| Compound | Symmetry | System | Theory | Result | expt. |
|---|---|---|---|---|---|
| PdClF | Pc | - | r2SCAN+rVV10 | ρ 5.22 g/cm3; E_compound − E_competing phases 44 meV atom⁻¹; atomization energy per atom 3.24 eV/atom | - |
| Ba3SrS4 | Pm-3m | - | GGA-PBEsol | compression modulus 48 GPa | - |
| TaIrCo2 intermetallic | No. 123 | +1.12% shear strain between [110] and [001] | PET-OMat-S (machine-learned potential) | strain energy 0.983 meV atom⁻¹; shearing stress (τ) 2.123 GPa | - |
| RhTe | P63/mmc | - | r²SCAN | bulk resistivity at room temperature 25 micro-ohm cm | - |
| α-MoB2 | No. 191 | at 15 GPa | PET-OMAD-S (machine-learned potential) | mean atomic volume 8 Å³ per atom | MoB2 (P6/mmm) at ambient pressure: volume = 8.27 Å³/atom (diffraction) |
| ZrOs intermetallic | No. 221 | - | GGA-PBEsol | Poisson's ratio (Voigt–Reuss–Hill average) 0.294; polycrystalline longitudinal sound velocity 5.231 km s⁻¹; polycrystalline shear wave velocity 2.825 km s⁻¹; Debye temperature derived from elastic moduli 364.1 K | - |
| Li3OF | No. 166 | - | r²SCAN | net magnetic moment μ 0.0 Bohr magnetons per atom | - |
| CaSrSe2S2 | No. 5 | - | HSE06+D3 | calculated band-gap energy 1.8 eV | - |
| SnSiC2 | R3m | (11-20) surface, 6.6 Å film | GGA-PBEsol | ⟨dNN⟩ 1.902 angstrom; height difference between the highest and lowest nuclei in the film 5.424 angstrom; minimum atomic pair distance r_min 1.809 angstrom | - |
| magnesium boride (MgB2) | No. 191 | on the lattice of LuB2 | LDA | frequency of the lowest Γ-point optical mode (negative values denote imaginary frequencies) 275.4 cm-1 | - |
| ThP2Se6 | No. 84 | - | HSE06 | calculated smallest valence-to-conduction band separation at the same k-point 2.64 eV | - |
| LuCmO3 | No. 63 | - | r²SCAN | calculated band-gap energy 2.7 eV | - |
| GdCu intermetallic | No. 221 | (100) facet | RPBE | RPBE-calculated nitrogen adsorption energy ΔE_N* -1.17 eV | - |
| AsCl6 | R-3m | - | r2SCAN+D4 | mean atomic volume 28 Å³ per atom | - |
| PdMgGeO4 | No. 74 | - | r²SCAN | mean atomic volume 11 Å³ per atom | - |
| HfMoN2 | P-6m2 | - | GGA-PBEsol | frequency of the lowest Γ-point optical mode (negative values denote imaginary frequencies) 94.15 cm-1 | - |